Formula & Symmetry & System & measured & Theory & Volume per atom [Å^3/atom] \\
\hline
fluorite CaF$_{2}$ & - & +1% equibiaxial strain in (111) & unstrained CaF2 (Fm-3m): volume = 13.59 Å³/atom (diffraction) & PBE+D3 & 14.1 \\
rock-salt CaO & Fm-3m & 5 GPa & CaO (Fm-3m) at ambient pressure: volume = 13.92 Å³/atom (300 K, diffraction) & rigid-ion Morse (force field) & 13.1 \\
ordered In$_{0.5}$Ga$_{0.5}$N & P-4m2 & -2% equibiaxial strain in (110) & - & PBEsol & 13.1 \\
TlOCl & Pmmn & - & - & rev-vdW-DF2 & 21.5 \\
Cs$_{2}$PbS$_{3}$ & Cmcm & - & - & r²SCAN+rVV10 & 34.8 \\
Li$_{2}$MgAg$_{3}$ & P-3m1 & - & - & PET-OMAD-S (machine-learned potential) & 16.0 \\
CaSiF6 & R-3 & - & - & r2SCAN & 13.5 \\
InTeI & Pmn2$_{1}$ & - & InTeI (P21/c): volume = 38.96 Å³/atom (diffraction) & r²SCAN+rVV10 & 39.1 \\